Computed values

We ran r2SCAN+rVV10 on Cl3 Pb1 (space group Pmmn) and found that its energy above the convex hull is 108 meV/atom, its atomisation energy per atom is 2.80 eV per atom, its total density of states (TDOS) at E_F is 0.11 per eV per atom, its unrenormalized Sommerfeld coefficient γ_0 is 1.08 mJ/(mol K²), its ρ_calc is 4.84 g/cm³ and its formation energy per atom including spin-orbit coupling is -0.959 eV per atom. We ran r2SCAN meta-GGA on Ba1 Cu1 Mg2 Se4 (space group Cmcm) and found that its energy above the convex hull is 100 meV/atom, its atomisation energy per atom is 3.72 eV per atom, its total density of states (TDOS) at E_F is 0.50 per eV per atom, its unrenormalized Sommerfeld coefficient γ_0 is 9.44 mJ/(mol K²) and its ρ_calc is 4.96 g/cm³. When Cs3Sc2ThTe6 (space group C2/m) is calculated with r2SCAN+rVV10, the energy above the convex hull is 9 meV/atom, the atomisation energy per atom is 4.13 eV per atom, the total density of states (TDOS) at E_F is 0.47 per eV per atom, the unrenormalized Sommerfeld coefficient γ_0 is 13.2 mJ/(mol K²), the ρ_calc is 5.55 g/cm³ and the formation energy per atom including spin-orbit coupling is -1.448 eV per atom. When Pd3Te2 (space group R32) is calculated with PBEsol+DMFT, the electronic specific heat coefficient is 3.965 mJ/(mol K²). We ran r2SCAN+rVV10 on Gd1 I2 La1 P1 (space group P3m1) and found that its energy above the convex hull is 7 meV/atom, its atomisation energy per atom is 4.77 eV per atom, its total density of states (TDOS) at E_F is 0.30 per eV per atom, its unrenormalized Sommerfeld coefficient γ_0 is 3.55 mJ/(mol K²), its ρ_calc is 5.81 g/cm³ and its formation energy per atom including spin-orbit coupling is -1.764 eV per atom. Experiment gives LiCl (Fm-3m) a heat capacity of 48 J/(mol K) (298.15 K, evaluated compilation). When rock-salt lithium chloride (LiCl) is calculated with r2SCAN meta-GGA, the isochoric molar heat capacity at 50 K is 9.4 J/(mol K), the isochoric molar heat capacity at 100 K is 27.8 J/(mol K), the isochoric molar heat capacity at 200 K is 42.0 J/(mol K), the isochoric molar heat capacity at 298 K is 46.0 J/(mol K), the isochoric molar heat capacity at 600 K is 48.8 J/(mol K) and the isochoric molar heat capacity at 1000 K is 49.6 J/(mol K). When Ti4CN3 (space group Amm2) is calculated with PBEsol+DMFT, the electronic specific heat coefficient is 24.080 mJ/(mol K²). When Pd1 Rh4 Sc5 (space group P4/mmm) is calculated with PBEsol+DMFT, the electronic specific heat coefficient is 9.81 mJ/(mol K²). When Rh7Ni (space group Immm) is calculated with PBEsol+DMFT, the electronic specific heat coefficient is 51.200 mJ/(mol K²). When Ge1 Pd6 Y2 (space group P3̄m1) is calculated with r2SCAN meta-GGA, the energy above the convex hull is 35 meV/atom, the atomisation energy per atom is 4.91 eV per atom, the total density of states (TDOS) at E_F is 0.40 per eV per atom, the unrenormalized Sommerfeld coefficient γ_0 is 8.55 mJ/(mol K²) and the ρ_calc is 9.23 g/cm³. When B2 Er1 Ni2 (space group C2/c) is calculated with r2SCAN meta-GGA, the energy above the convex hull is 0.0 meV/atom, the total density of states (TDOS) at E_F is 0.45 per eV per atom, the unrenormalized Sommerfeld coefficient γ_0 is 5.30 mJ/(mol K²) and the ρ_calc is 8.65 g/cm³. When As1 C2 Sc4 Sn1 (space group P6̄m2) is calculated with r2SCAN meta-GGA, the energy above the convex hull is 73 meV/atom, the atomisation energy per atom is 5.57 eV per atom, the total density of states (TDOS) at E_F is 0.20 per eV per atom, the unrenormalized Sommerfeld coefficient γ_0 is 3.76 mJ/(mol K²), the ρ_calc is 4.77 g/cm³ and the formation energy per atom including spin-orbit coupling is -0.887 eV per atom. When Y6As2PSe3 (space group C2/m) is calculated with r2SCAN meta-GGA, the energy above the convex hull is 0.0 meV/atom, the atomisation energy per atom is 5.46 eV per atom, the total density of states (TDOS) at E_F is 0.33 per eV per atom, the unrenormalized Sommerfeld coefficient γ_0 is 9.4 mJ/(mol K²) and the ρ_calc is 5.46 g/cm³. We ran r2SCAN meta-GGA on BaMgPtAl (space group R3m) and found that its energy above the convex hull is 97 meV/atom, its atomisation energy per atom is 3.90 eV per atom, its total density of states (TDOS) at E_F is 0.49 per eV per atom, its unrenormalized Sommerfeld coefficient γ_0 is 4.60 mJ/(mol K²), its ρ_calc is 5.94 g/cm³ and its formation energy per atom including spin-orbit coupling is -0.632 eV per atom. When ordered Hf₀.₂₅Zr₀.₅Ti₀.₂₅N (space group Pmmm) is calculated with PBEsol+DMFT, the electronic specific heat coefficient is 1.856 mJ/(mol K²). When Ir1 Na3 O4 (space group Cmmm) is calculated with r2SCAN meta-GGA, the isochoric molar heat capacity at 50 K is 21.6 J/(mol K), the isochoric molar heat capacity at 100 K is 63.2 J/(mol K), the isochoric molar heat capacity at 200 K is 127.2 J/(mol K), the isochoric molar heat capacity at 298 K is 158.4 J/(mol K), the isochoric molar heat capacity at 600 K is 187.2 J/(mol K) and the isochoric molar heat capacity at 1000 K is 195.2 J/(mol K).